DFT (r2SCAN) run on ScO2 (C2/m) (remark: without LO-TO splitting) finished: top optical phonon = 964 cm-1
PET-OMAD-S (machine-learned potential) run on Cd₃HgS₃Se (R3m) (remark: without LO-TO splitting) finished: top optical phonon = 289 cm-1
DFT-PBEsol run on La₆SSb₃Se₂ (C2/m), -1.5% uniaxial strain along [010] (remark: without LO-TO splitting) finished: top optical phonon = 199 cm-1
SevenNet-0 (machine-learned potential) run on AcAgBi₂Li₂ (P3̄m1) (remark: without LO-TO splitting) finished: top optical phonon = 254 cm-1
DFT (r2SCAN) run on AlSbO₄ (aluminum antimonate) (P2₁) (remark: without LO-TO splitting) finished: top optical phonon = 1042 cm-1
DFT-PBEsol run on spinel zinc gallate, -0.5% uniaxial strain along [111] (remark: without LO-TO splitting) finished: top optical phonon = 685 cm-1; vs observed: unstrained ZnGa2O4 (Fd-3m): highest zone-centre phonon 706 cm⁻¹ (powder, Raman)
HSE06+D3 run on beta-gallium(II) sulfide, +1.12% shear strain between [1-100] and [11-20] (remark: without LO-TO splitting) finished: top optical phonon = 370 cm-1; vs observed: unstrained GaS (layered hexagonal, P63/mmc): highest zone-centre phonon 359 cm⁻¹ (Raman spectroscopy)
DFT (r2SCAN) run on Sr3Ga2N4 (C2/c) (remark: without LO-TO splitting) finished: top optical phonon = 631 cm-1